Simulation summary

MoRh₅Pt₆ (#71); DFT (r2SCAN); states at Fermi level with spin-orbit coupling 1.11 per eV per atom
beta-uranium disilicide; DFT (r2SCAN); density 8.77 g/cm³; energy above competing phases -31 meV/atom; cohesive energy 5.36 eV/atom; states at Fermi level 0.69 per eV per atom; vs measured: density = 9.25 g/cm³ (β, hexagonal, X-ray)
NbMnCo₄ (#216); DFT (r2SCAN); shear modulus 75 GPa; Young's modulus 199 GPa
Ba2Co(OH)6 (P21/c); hybrid DFT (HSE06); calculated band gap 4.8 eV
SrNiSi3 (I4mm); DFT (r2SCAN); phonon energy below which half of the resistivity at 77 K lies 18 meV
BaAl₂H₂ (#164); DFT (r2SCAN); density of states within about 0.2 eV of the Fermi level 0.055 states/eV per atom
ScGaAlN₃ (#156); DFT (PBEsol) (remark: without LO-TO splitting); highest zone-center phonon frequency 703 cm-1
monoclinic HfO2 (P21/c); DFT (r2SCAN); lattice thermal conductivity in its best direction at 300 K by the Boltzmann equation in r2SCAN 13.83 W/(m K)
CuMg₄Al₉Si₉O₃₆ (#3); DFT (r2SCAN); field gradient Vzz (Cu) 7.19 ×10²¹ V/m²; field gradient's asymmetry (Cu) 0.24; quadrupole coupling size (Cu) 38.2 MHz; highest NQR line (Cu) 19.3 MHz
P-1 Ca2V2O7(001) on I-42d CuInS2(110); r2SCAN+rVV10; work of separation 0.569 J/m²; shortest distance across 2.23 Å; interface dipole -1.09 eV
Ba₃Cu₄As₄ (#12); DFT (r2SCAN); density 6.14 g/cm³; energy above competing phases 21 meV/atom; cohesive energy 3.77 eV/atom; states at Fermi level 0.16 per eV per atom
vertical MoₓW₁₋ₓS₂ (x = 0.5)/MoSe₂ heterostructure of monolayers; HSE06 with r2SCAN's spin-orbit shift; calculated lower sheet's gap 1.79 eV; calculated upper sheet's gap 2.05 eV
TaVCN (Imm2); hybrid DFT (HSE06); calculated band gap 0.0 eV
MgTa₂S₄ (#44); DFT (r2SCAN); hole mass (along b) 0.37 m_e; hole mass (along a) 0.71 m_e; hole mass (along c) 0.84 m_e
PdSiSe₃(100) surface (#12), outermost layer Se, subsurface Se and Pd; r2SCAN+rVV10; outer atoms move out from slab middle (Se) 0.00 Å
MgNi3Al9 (C2/m); DFT (r2SCAN); bulk modulus 117 GPa
D022 vanadium trialuminide(101) surface, outermost layer half a plane of Al, subsurface Al and V; DFT (r2SCAN); outer atoms move out from slab middle (Al) -0.12 Å
barium metaniobate (#51), +1.6% equibiaxial strain in (010); EV93; calculated band gap 2.0 eV; vs measured: unstrained BaNb2O6 (C2221): band gap = 3.77 eV (powder, diffuse reflectance)
Hf₃VCN₃ (#107); PET-OMat-S (machine-learned potential) (remark: not the ground state); formation energy -1.4 eV/atom
ordered CdTe₀.₅Se₀.₅ (#115), interstitial H atom (Hᵢ); r2SCAN+rVV10 with HSE06 band edges; transition level above valence band (+1/-1) 1.21 eV; transition level below conduction band (+1/-1) 0.15 eV
Fr₂AgScBr₂Cl₄ (#139); hybrid DFT (HSE06); calculated smallest direct gap 4.624 eV
tetragonal TaBO₄(110) on tetragonal SrTiN₂(001); r2SCAN+rVV10 with HSE06 band edges; valence offset (film less substrate) -4.26 eV; conduction offset (film less substrate) -0.882 eV
MnRu₂Sn (#166); rev-vdW-DF2; net magnetic moment 0.0 μB/atom
ordered K₀.₂₅Na₀.₇₅CN (#6); DFT (r2SCAN); mean electron effective mass 1.81 m_e
cubic NaBr(100) on cubic CuBr(110); r2SCAN+rVV10 with HSE06 band edges; valence offset (film less substrate) -1.68 eV; conduction offset (film less substrate) 1.47 eV
Cu6ZnGa3 (P21/m); DFT (r2SCAN); electrons per atom (filled shells, Cu 3d) 9.7; band centre from the Fermi level (filled shells, Cu 3d) -3.51 eV; electrons per atom (filled shells, Zn 3d) 10; band centre from the Fermi level (filled shells, Zn 3d) -7.89 eV; electrons per atom (filled shells, Ga 4s) 1.3; band centre from the Fermi level (filled shells, Ga 4s) -7.17 eV
TaSi (C2/m); DFT (r2SCAN); volume 16 Å³/atom
Ba₂AgAl (#11); DFT (r2SCAN); reflectance (450 nm) 42 %; reflectance (550 nm) 50 %; reflectance (633 nm) 53 %; reflectance (650 nm) 53 %
cubic KCl(100) on cubic AlSb(100); r2SCAN+rVV10 with HSE06 band edges; valence offset (film less substrate) -4.03 eV; conduction offset (film less substrate) 1.01 eV
1L MoSe₂ channel with an a-Mg₀.₆La₀.₄O₁.₂ dielectric; DFT (r2SCAN) (remark: a learned potential made the glass; this method failed its lab check); insulator density 4.620 g/cm³; insulator's optical permittivity 3.540
GeBr₂F₁₀ (#14), electron carriers; HSE06 + spin-orbit coupling; Seebeck coefficient at 600 K (doping 1e+18 per cm³) -674 μV/K; Seebeck coefficient at 600 K (doping 1e+19 per cm³) -476 μV/K; Seebeck coefficient at 600 K (doping 1e+20 per cm³) -280 μV/K; Seebeck coefficient at 600 K (doping 1e+21 per cm³) -105 μV/K
Ba₃Zn₈ (#71); DFT (r2SCAN); shear modulus 7.7 GPa; Young's modulus 21.7 GPa; Poisson ratio 0.40; density 5.57 g/cm³; hydrostatic bulk modulus 37.2 GPa; universal anisotropy index 5.0